| compound | symmetry | method | result | experiment |
|---|---|---|---|---|
| monoclinic Br6In2Th | No. 15 | r2SCAN+rVV10 | modulus of rigidity (G) 9.2 GPa; Young's modulus E 24.1 GPa; lateral contraction ratio ν 0.31; mass per unit volume 5.49 g cm⁻³; bulk modulus under hydrostatic loading 20.7 GPa; universal anisotropy index A^U 1.3 | - |
| monoclinic Ba$_4$Au$_3$ | C2/m, #12 | r2SCAN | modulus of rigidity (G) 8.7 GPa; Young's modulus E 22.8 GPa; lateral contraction ratio ν 0.32; mass per unit volume 6.38 g cm⁻³; bulk modulus under hydrostatic loading 20.9 GPa; universal anisotropy index A^U 0.26 | - |
| tetragonal SrY$_2$PtO$_5$ | P4/mbm, #127 | r2SCAN | modulus of rigidity (G) 47.8 GPa; Young's modulus E 129 GPa; lateral contraction ratio ν 0.35; mass per unit volume 7.34 g cm⁻³; bulk modulus under hydrostatic loading 147 GPa; universal anisotropy index A^U 1.7 | - |
| Ca7Mn8Si17O48 | P1 | r2SCAN+U | modulus of rigidity (G) 53 GPa; Young's modulus E 135 GPa | - |
| tetragonal Ir$_2$TiIn | I4/mmm, #139 | r2SCAN | modulus of rigidity (G) 103 GPa; Young's modulus E 268 GPa; lateral contraction ratio ν 0.30; mass per unit volume 14.5 g cm⁻³; bulk modulus under hydrostatic loading 229 GPa; universal anisotropy index A^U 0.35 | - |
| MgIr2 | Cmcm | r2SCAN+rVV10 | modulus of rigidity (G) 100 GPa; Young's modulus E 260 GPa | - |
| CaSi2B2O8 | Pnma | r2SCAN | modulus of rigidity (G) 68.9 GPa; Young's modulus E 171 GPa; lateral contraction ratio ν 0.24; mass per unit volume 2.99 g cm⁻³; bulk modulus under hydrostatic loading 109 GPa; universal anisotropy index A^U 0.34 | shear modulus = 64.2 GPa (danburite, single crystal, 298 K, isotropic aggregate value), density = 3 g/cm³ (danburite, single crystal), bulk modulus = 113.6 GPa (danburite, single crystal, isothermal, K' fixed at 4, single-crystal X-ray diffraction) |
| orthorhombic AgMgPt$_2$O$_6$ | Cmmm, #65 | r2SCAN | modulus of rigidity (G) 40.1 GPa; Young's modulus E 112 GPa; lateral contraction ratio ν 0.40; mass per unit volume 8.92 g cm⁻³; bulk modulus under hydrostatic loading 185 GPa; universal anisotropy index A^U 22 | - |
| zircon-type erbium orthovanadate | - | r2SCAN | modulus of rigidity (G) 57 GPa; Young's modulus E 153 GPa | - |
| trigonal sodium hexachlororhodate(III) | P$\bar{3}$1c, #163 | r2SCAN | modulus of rigidity (G) 9.6 GPa; Young's modulus E 25.2 GPa; lateral contraction ratio ν 0.32; mass per unit volume 2.66 g cm⁻³; bulk modulus under hydrostatic loading 22.9 GPa; universal anisotropy index A^U 0.22 | - |
| triclinic C$_{18}$H$_{21}$O$_6$P | P1, #1 | r2SCAN+rVV10 | modulus of rigidity (G) 5.5 GPa; Young's modulus E 14.4 GPa; lateral contraction ratio ν 0.30; mass per unit volume 1.43 g cm⁻³; bulk modulus under hydrostatic loading 11.5 GPa; universal anisotropy index A^U 1.3 | - |
| monoclinic Si$_3$O$_4$N$_2$H$_2$ | C2/c, #15 | r2SCAN+rVV10 | modulus of rigidity (G) 32 GPa; Young's modulus E 79 GPa | - |
| rock-salt lead polonide | - | r2SCAN+rVV10 | modulus of rigidity (G) 25.2 GPa; Young's modulus E 63.0 GPa; lateral contraction ratio ν 0.25; mass per unit volume 9.54 g cm⁻³; bulk modulus under hydrostatic loading 42.1 GPa; universal anisotropy index A^U 2.8 | density = 9.6 g/cm³ (halite) |
| rhombohedral Ag$_3$MnSc$_3$Se$_8$ | R$\bar{3}$m, #166 | r2SCAN | modulus of rigidity (G) 15.6 GPa; Young's modulus E 43.0 GPa; lateral contraction ratio ν 0.38; mass per unit volume 5.54 g cm⁻³; bulk modulus under hydrostatic loading 58.4 GPa; universal anisotropy index A^U 3.9 | - |
| MgNb4VO12 | P1 | r2SCAN+U | modulus of rigidity (G) 60.6 GPa; Young's modulus E 153 GPa; lateral contraction ratio ν 0.27; mass per unit volume 4.87 g cm⁻³; bulk modulus under hydrostatic loading 106 GPa; universal anisotropy index A^U 0.35 | - |
| trigonal SnSb$_2$Te$_3$ | P3m1, #156 | r2SCAN | modulus of rigidity (G) 18 GPa; Young's modulus E 45 GPa | - |
| tetragonal Hf$_2$NbFe | P4/mmm, #123 | r2SCAN | modulus of rigidity (G) 57.3 GPa; Young's modulus E 151 GPa; lateral contraction ratio ν 0.32; mass per unit volume 11.7 g cm⁻³; bulk modulus under hydrostatic loading 138 GPa; universal anisotropy index A^U 0.50 | - |
| cubic CaAg$_2$Sn | Fm$\bar{3}$m, #225 | r2SCAN | modulus of rigidity (G) 19.4 GPa; Young's modulus E 52.8 GPa; lateral contraction ratio ν 0.36; mass per unit volume 7.24 g cm⁻³; bulk modulus under hydrostatic loading 64.4 GPa; universal anisotropy index A^U 4.8 | - |
| Mg2Si | P4/nmm | r2SCAN | modulus of rigidity (G) 33.0 GPa; Young's modulus E 82.8 GPa; lateral contraction ratio ν 0.26; mass per unit volume 2.13 g cm⁻³; bulk modulus under hydrostatic loading 55.9 GPa; universal anisotropy index A^U 0.49 | Mg2Si (Fm-3m): shear modulus = 47.6 GPa (single crystal, isotropic average of measured single-crystal elastic constants), Poisson's ratio = 0.18, bulk modulus = 55 GPa (Voigt average from measured stiffnesses); Mg2Si (antifluorite, Fm-3m): Young's modulus = 120 GPa; Mg2Si (cubic, Fm-3m): density = 1.94 g/cm³ (298 K) |
| Al3BS6 | P21/c | r2SCAN | modulus of rigidity (G) 12 GPa; Young's modulus E 32 GPa | - |
| rhombohedral Sc$_4$MgRhIr$_2$ | R$\bar{3}$m, #166 | r2SCAN | modulus of rigidity (G) 59.7 GPa; Young's modulus E 156 GPa; lateral contraction ratio ν 0.30; mass per unit volume 8.22 g cm⁻³; bulk modulus under hydrostatic loading 132 GPa; universal anisotropy index A^U 0.04 | - |
| orthorhombic sodium gallium hydride | Cmcm, #63 | r2SCAN | modulus of rigidity (G) 8.7 GPa; Young's modulus E 22.0 GPa; lateral contraction ratio ν 0.27; mass per unit volume 2.06 g cm⁻³; bulk modulus under hydrostatic loading 15.6 GPa; universal anisotropy index A^U 1.9 | - |
| Li13Nb16O32 | P-3m1 | r2SCAN | modulus of rigidity (G) 75 GPa; Young's modulus E 187 GPa | - |
| hexagonal TmScIn | P6$_3$/mmc, #194 | r2SCAN | modulus of rigidity (G) 41 GPa; Young's modulus E 103 GPa | - |
| tetragonal BaRh$_2$SnP | I4mm, #107 | r2SCAN | modulus of rigidity (G) 40.9 GPa; Young's modulus E 103 GPa; lateral contraction ratio ν 0.26; mass per unit volume 7.22 g cm⁻³; bulk modulus under hydrostatic loading 68.2 GPa; universal anisotropy index A^U 0.80 | - |
| orthorhombic CaMg$_{14}$Ga | Amm2, #38 | r2SCAN | modulus of rigidity (G) 15.5 GPa; Young's modulus E 41.1 GPa; lateral contraction ratio ν 0.32; mass per unit volume 2.03 g cm⁻³; bulk modulus under hydrostatic loading 38.3 GPa; universal anisotropy index A^U 0.95 | - |
| cubic GaAl$_3$N$_4$ | P$\bar{4}$3m, #215 | r2SCAN | modulus of rigidity (G) 126 GPa; Young's modulus E 315 GPa | - |
| monoclinic CsLiSO$_3$·2H$_2$O | Cm, #8 | r2SCAN | modulus of rigidity (G) 10.0 GPa; Young's modulus E 26.6 GPa; lateral contraction ratio ν 0.33; mass per unit volume 2.79 g cm⁻³; bulk modulus under hydrostatic loading 26.0 GPa; universal anisotropy index A^U 1.7 | - |
| ζ′-Ag$_2$Ga | - | r2SCAN+rVV10 | modulus of rigidity (G) 33 GPa; Young's modulus E 89 GPa | - |
| elpasolite K$_2$NaScF$_6$ | - | r2SCAN | modulus of rigidity (G) 27.9 GPa; Young's modulus E 70.0 GPa; lateral contraction ratio ν 0.26; mass per unit volume 2.88 g cm⁻³; bulk modulus under hydrostatic loading 47.6 GPa; universal anisotropy index A^U 0.43 | - |
| orthorhombic Y$_2$ZnSb | Amm2, #38 | r2SCAN+rVV10 | modulus of rigidity (G) 46.1 GPa; Young's modulus E 114 GPa; lateral contraction ratio ν 0.24; mass per unit volume 6.04 g cm⁻³; bulk modulus under hydrostatic loading 73.4 GPa; universal anisotropy index A^U 0.76 | - |
| half-Heusler LiMgSb | F-43m | r2SCAN | modulus of rigidity (G) 10 GPa; Young's modulus E 27 GPa | - |